Simulation summary

Task: estimate the r2SCAN result for Pd$_3$Ag$_2$Zn (space group Cmmm).
Answer: energy above hull 19 meV/atom, cohesive energy 3.51 eV/atom, states at Fermi level 0.21 per eV per atom, unenhanced Sommerfeld coefficient 2.88 mJ/(mol K²) and density 10.8 g/cm³

Task: estimate the r2SCAN result for Ti$_3$Ni$_4$Zn$_2$ (space group P$\bar{3}$m1).
Answer: energy above hull 41 meV/atom, cohesive energy 4.32 eV/atom, states at Fermi level 0.70 per eV per atom, unenhanced Sommerfeld coefficient 14.76 mJ/(mol K²) and density 7.38 g/cm³

Task: estimate the r2SCAN result for SrCoPdAs$_2$ (space group I$\bar{4}$m2).
Answer: energy above hull 63 meV/atom, cohesive energy 3.95 eV/atom, states at Fermi level 0.48 per eV per atom, unenhanced Sommerfeld coefficient 5.65 mJ/(mol K²) and density 6.81 g/cm³

Q: What does r2SCAN give for Zr$_2$Mn$_3$Ga (space group R$\bar{3}$m)?
A: The energy above hull is 23 meV/atom, the cohesive energy is 4.29 eV/atom, the states at Fermi level is 0.71 per eV per atom, the unenhanced Sommerfeld coefficient is 10.02 mJ/(mol K²) and the density is 6.86 g/cm³.

Task: estimate the r2SCAN result for Ba3Sr7Ga4 (space group C2/m).
Answer: energy above hull 75 meV/atom, cohesive energy 2.37 eV/atom, states at Fermi level 0.70 per eV per atom, unenhanced Sommerfeld coefficient 23.1 mJ/(mol K²) and density 3.76 g/cm³

Task: estimate the r2SCAN result for TiCrMnAl (space group F-43m).
Answer: energy above hull 75 meV/atom, cohesive energy 3.95 eV/atom, states at Fermi level 0.44 per eV per atom, unenhanced Sommerfeld coefficient 4.16 mJ/(mol K²) and density 5.45 g/cm³

Q: What does r2SCAN give for Ba2AuN2 (space group C2/c)?
A: The energy above hull is 34 meV/atom, the cohesive energy is 4.10 eV/atom, the states at Fermi level is 0.46 per eV per atom, the unenhanced Sommerfeld coefficient is 5.45 mJ/(mol K²), the density is 6.66 g/cm³ and the formation energy with spin-orbit coupling is -0.670 eV/atom.

Q: What does r2SCAN give for Sc$_2$MgZr (space group P4/mmm)?
A: The energy above hull is 0.0 meV/atom, the cohesive energy is 3.90 eV/atom, the states at Fermi level is 0.96 per eV per atom, the unenhanced Sommerfeld coefficient is 9.00 mJ/(mol K²) and the density is 3.58 g/cm³.

Q: What does r2SCAN give for Hf$_2$Ni$_7$ (space group C2/m)?
A: The energy above hull is 16 meV/atom, the cohesive energy is 5.46 eV/atom, the states at Fermi level is 0.79 per eV per atom, the unenhanced Sommerfeld coefficient is 16.65 mJ/(mol K²), the density is 11.4 g/cm³ and the formation energy with spin-orbit coupling is -0.432 eV/atom.
Experimentally, Hf2Ni7 (C2/m) has a formation enthalpy of -396.9 kJ/mol, or -0.4571 eV/atom (298 K, direct synthesis calorimetry).

Task: estimate the r2SCAN result for Y$_5$Zn$_2$Al (space group I4/mcm).
Answer: energy above hull 23 meV/atom, cohesive energy 3.70 eV/atom, states at Fermi level 0.91 per eV per atom, unenhanced Sommerfeld coefficient 17.12 mJ/(mol K²) and density 4.81 g/cm³

Task: estimate the r2SCAN+rVV10 result for Pd$_3$Te$_4$ (space group R$\bar{3}$m).
Answer: energy above hull 32 meV/atom, cohesive energy 3.67 eV/atom, states at Fermi level 0.38 per eV per atom, unenhanced Sommerfeld coefficient 6.23 mJ/(mol K²), density 8.46 g/cm³ and formation energy with spin-orbit coupling -0.325 eV/atom

Q: What does r2SCAN give for Li$_6$Ce$_2$UN$_6$ (space group P$\bar{3}$1m)?
A: The energy above hull is 0.0 meV/atom, the cohesive energy is 4.60 eV/atom, the states at Fermi level is 0.48 per eV per atom, the unenhanced Sommerfeld coefficient is 17.1 mJ/(mol K²), the density is 5.92 g/cm³ and the formation energy with spin-orbit coupling is -1.174 eV/atom.